Calculated properties

Compound & Space group & System & Functional & Remark & Result & observed \\
\hline
Mg$_3$ZnO$_4$ & Pm$\bar{3}$m & ε$_{biax}$ = -3% in the (001) plane, all other strains zero & PBEsol & doubtful & directionally averaged hole effective mass (harmonic mean) 0.855 m_0 & - \\
Ti$_6$Ni$_{16}$Ge$_7$ & Fm$\bar{3}$m & - & r²SCAN & - & net magnetization 0.00 μB/atom & - \\
potassium hexafluorostannate & Fm$\bar{3}$m & - & PBEsol & - & lowest ω$_{opt}$(Γ) (< 0 if imaginary) -71.80 cm^-1 & - \\
Ba4Bi4I3 & I4/mmm & - & optB86b-vdW & - & calculated density 6.75 g/cm^3; N(E$_F$) 0.328 per eV per atom & - \\
KW$_2$O$_6$ & Fm$\bar{3}$m & - & r²SCAN & - & formation energy per atom -2.35 eV/atom & - \\
Li$_5$H$_4$F & R3m & - & r²SCAN & - & net magnetization 0.00 μB/atom & - \\
Rh2MoO6 & P42/mnm & - & r²SCAN & - & calculated density 6.85 g/cm^3; signed distance to the hull of all other phases (positive above) -14 meV/atom; cohesive energy 5.16 eV/atom; N(E$_F$) 0.27 per eV per atom & - \\
Cr3F8 & Pm & - & r²SCAN+U & - & formation energy per atom -2.90 eV/atom & - \\
dinickel boride & I4/mcm & - & r²SCAN & - & calculated density 8.32 g/cm^3; signed distance to the hull of all other phases (positive above) -20 meV/atom; cohesive energy 5.45 eV/atom; N(E$_F$) 0.57 per eV per atom & density 7.9 g/cm³ (CuAl2 type) \\
vacancy-ordered double perovskite rubidium hexachloroplumbate & - & - & PBE & - & atomic volume 32.8 Å^3/atom & volume 29.63 Å³/atom (diffraction) \\
TlAuF$_6$ & R$\bar{3}$m & - & r²SCAN & - & formation energy per atom -1.40 eV/atom & - \\
Ni$_3$PdIn$_2$ & P$\bar{6}$m2 & - & PBEsol & - & lowest ω$_{opt}$(Γ) (< 0 if imaginary) 11.06 cm^-1; ρ$_{ph}$(300 K) in the ab plane 45.35 μΩ-cm; c-axis resistivity due to electron-phonon scattering at 300 K 64.36 μΩ-cm; electron-phonon coupling parameter 0.554; electronic mean free path at T = 300 K 2.842 nm & - \\
Sr$_2$Si(CN$_2$)$_4$ & I$\bar{4}$ & - & r²SCAN & - & formation energy per atom -0.63 eV/atom & - \\
CsZnAs & P4/nmm & - & r²SCAN+rVV10 & - & formation energy per atom -0.55 eV/atom & - \\
zincblende boron phosphide & F$\bar{4}$3m & under biaxial strain of -2.4% in the (001) plane & PET-OMat-S (machine-learned potential) & - & atomic volume 11.3 Å^3/atom & unstrained BP (F-43m): volume 11.77 Å³/atom (diffraction) \\
InAl$_3$As$_4$ & P$\bar{4}$3m & - & GW (G0W0 from PBE) & - & calculated lowest direct bandgap 2.080 eV & - \\
BaGe$_2$P$_2$ & P4$_2$mc & - & r²SCAN & - & atomic volume 25.1 Å^3/atom & volume 24.66 Å³/atom (diffraction) \\
olivine-type Ca$_2$SiSe$_4$ & - & - & r²SCAN & - & calculated density 3.54 g/cm^3; signed distance to the hull of all other phases (positive above) 1 meV/atom; cohesive energy 4.26 eV/atom & - \\
Li$_2$CrTi$_3$O$_8$ & P2$_1$/c & - & r²SCAN+U & - & atomic volume 10.5 Å^3/atom & - \\
Hf$_2$FeP$_2$ & P6$_3$/mmc & spin polarisation off & r²SCAN & - & atomic volume 15.4 Å^3/atom & - \\
lithium iron(III) oxide & Fd$\bar{3}$m & - & r²SCAN+U & - & min(E$_{non}$-FM) − E$_{FM}$ 2 meV per magnetic atom & - \\
Hf2BBi & R-3m & - & PBEsol & - & ρ(300 K) for 8 nm × 8 nm wire 35.1 μΩ-cm & - \\
bismuth scandate & R3m & - & r²SCAN & - & static relative permittivity 15.3 & - \\
H$_2$SiO$_2$ & P4$_3$32 & - & r²SCAN & - & calculated density 2.02 g/cm^3; signed distance to the hull of all other phases (positive above) 15 meV/atom; cohesive energy 4.80 eV/atom & - \\